Calculated properties

TlBa2SbO6 [Fm-3m]
functional: HSE06 + spin-orbit coupling
intrinsic σ/τ at 900 K: 0.020 ×10¹⁸ per Ω m s

bismuth tantalum oxide Bi₃TaO₇ [P1̄]
functional: DFT-r2SCAN
electronic dielectric permittivity εel (r2SCAN meta-GGA): 5.07

ErPtAl [Pnma]
functional: DFT-r2SCAN
Pt–Al nearest-neighbor distance: 2.58 Å
Er–Pt nearest-neighbor distance: 2.82 Å

LaYMn₂Si₂C [Cm]
functional: DFT-r2SCAN
La 5d contribution to N(EF) in states per eV per La atom: 0.19
La 4f contribution to N(EF) in states per eV per La atom: 0.036
Y 4d contribution to N(EF) in states per eV per Y atom: 0.18
Mn 3d contribution to N(EF) in states per eV per Mn atom: 0.32
Si 3p contribution to N(EF) in states per eV per Si atom: 0.15
C 2p contribution to N(EF) in states per eV per C atom: 0.063

α-SrTa₂O₆, strontium-site sodium, 1 in 4
functional: N12-SX
remark: doubtful: a hybrid seldom loses a moment, so this one has probably kept a false state from its start
theoretical largest energy gap near the Fermi level: 4.806 eV
theoretical E_gap (HOMO-LUMO): 0.000 eV
net spin magnetisation per cell: 0.000 μB
largest local magnetic moment (spin contribution): 0.007 μB
lab value: undoped SrTa2O6 (Pnma): band gap 4.4 eV (powder, diffuse-reflection absorption spectroscopy)

intermetallic Ti₄TaNb₂ [P1̄]
functional: DFT-r2SCAN
C45: -2.5 GPa
C46: 5.3 GPa
C56: 5.2 GPa

silver bismuth fluoride AgBi₄F₁₃ [I4̄]
functional: DFT-r2SCAN
high-frequency relative permittivity: 3.28
ionic dielectric constant: 27.7
RI: 1.81
Δn: 0.002
reflectance R (hν < Eg): 0.083
αe: 25.8 Å³ per formula unit

intermetallic MoCoNi₂, (001) surface slab, about 8 Å thick ({0001} on the underlying hexagonal axes), with Pt for the outermost Co
functional: DFT-HSE06
theoretical band gap: 0.0 eV

Fe₀.₂₅Bi₁.₇₅S₃ [P1], random mixed crystal
functional: r2SCAN+rVV10
remark: The cell didn't keep the structure that is given, since its atoms moved up to 1.2 Å from their sites, so its values are those of a distorted form
average volume per atom: 26 Å^3/atom

intermetallic Fe₂Pd₄Au₃ [C2/m]
functional: DFT-r2SCAN
Fe–Pd nearest-neighbor distance: 2.65 Å
Fe–Au nearest-neighbor distance: 2.75 Å
Pd–Au nearest-neighbor distance: 2.76 Å

C₈H₇CoNO₅ [P1̄]
functional: r2SCAN+rVV10
distance to the convex hull: 143 meV per atom
cohesive energy: 5.19 eV atom⁻¹
mass per unit volume: 2.11 g/cm^3

lithium magnesium bromide Li₂MgBr₄ [Cmmm], (201) face, terminated by Li₂MgBr₄ over Li₂MgBr₄
functional: DFT-r2SCAN
surface energy σ: 0.2 J m-2

RbCrTeO6 [P312], at 15 GPa
functional: DFT-PBEsol
relative volume variation: -21.38 %

CeO₂(110)/ZrSe₃(001) heterojunction
functional: r2SCAN+rVV10 with HSE06 band edges
valence band offset Ev(film) − Ev(substrate): -0.37 eV
conduction band offset Ec(film) − Ec(substrate): 2.16 eV

calcium palladium nitride Ca₂PdN [Cmcm]
functional: DFT-r2SCAN
ρλ along the worst axis: 295 ×10⁻¹⁶ Ω m²

Li4Sc3NpSe8 [R-3m]
functional: DFT-r2SCAN
me* in the ab plane: 0.57 m0
me* along c: 0.97 m0

GaCr(BO₃)₂ [R3̄]
functional: r2SCAN+U
rigidity modulus: 122 GPa
Young's modulus of elasticity: 308 GPa

La3CuSiSe7 [P63], Si on Cu's site
functional: r2SCAN+rVV10 with HSE06 band edges
remark: further charges may be stable
ZPL of the conduction-band-to-defect transition (initial charge state +2): 1.31 eV
reorganisation energy λ for electron capture by a centre of charge +2: 0.26 eV
average phonon energy ⟨ħω⟩ for electron trapping at a defect of charge +2: 26 meV
lower limit of the Huang-Rhys parameter for electron capture at q = +2: 10.0
classical barrier for nonradiative electron capture in the +2 charge state: 1.03 eV
emission peak energy for radiative electron capture in charge state +2: 1.04 eV

potassium lead yttrium bromide KPbYBr₆ [P3̄1c]
functional: r2SCAN shifted to the HSE06 gap + spin-orbit coupling
long-wavelength refractive index: 1.89
high-frequency relative permittivity: 3.58
589 nm refractive index: 1.96
birefringence in the long-wavelength limit: 0.055
birefringence at 589 nm: 0.067
Abbe's number: 18

AuSbP₂F₁₂ [P2₁/c]
functional: r2SCAN+rVV10
average Bader volume per Au atom: 27.3 Å^3
average Bader volume per Sb atom: 8.2 Å^3
average Bader volume per P atom: 7.3 Å^3
average Bader volume per F atom: 15.9 Å^3

calcite-type InBO₃ [R3̄c], oxygen-site carbon, in the growth that favours it most
functional: r2SCAN with HSE06 band edges
remark: further charges may be stable
E_f(q = +2, EF = E_VBM): -0.29 eV
E_f(q = +1, EF = E_VBM): 1.78 eV
E_f(q = 0, EF = E_VBM): 4.52 eV
E_f(q = -1, EF = E_VBM): 7.55 eV

C₁₅H₁₀Br₂ClHgN₃O [P1̄]
functional: r2SCAN+rVV10
Bader partial charge averaged over Cl sites: -0.26 e

lead neptunium sulfide Pb₂NpS₄ [Pbam]
functional: r2SCAN+rVV10
density-of-states mass of conduction electrons: 5.1 m0
effective density of states in the conduction band at 300 K: 2.9e+20 cm^-3
spacing of the two lowest conduction bands in the spin channel of the CBM: 0.00 eV
spin splitting between the conduction band edges: 0.65 eV
hole effective mass mp*: 0.51 m0
valence-band density-of-states effective mass: 0.54 m0

KLiSn2Te3 [P4/nmm]
functional: r2SCANh
net spin moment: 0.0 μB per atom